First-principles data

ZrMo2O8 (P-31c) by r2SCAN+rVV10 -> volume 15 Å³/atom [measured: ZrMo2O8 (C2/c): volume 13.00 Å³/atom (diffraction)]
silver copper bromide AgCuBr6 (P312) by PET-MAD-S 1.6 (machine-learned potential) -> volume 26 Å³/atom
tin niobium oxide Sn2Nb2O7 (C2/m) by r²SCAN -> volume 14 Å³/atom
FeB-type zirconium monogermanide, 2 GPa by PBEsol -> volume 18 Å³/atom
ordered Sn0.1Si0.3Ge0.6 (Cm), 4 GPa by r²SCAN -> volume 22 Å³/atom
Ca3MgP (P21/m) by r2SCAN+rVV10 -> volume 30 Å³/atom
intermetallic Ti2Ni3 (Cmcm), +1% uniaxial deformation along [100] by SG4 -> volume 13 Å³/atom
ScAlO3 (P63/mmc) by r²SCAN -> volume 10 Å³/atom [measured: ScAlO3 (Pnma): volume 9.30 Å³/atom (293 K, diffraction)]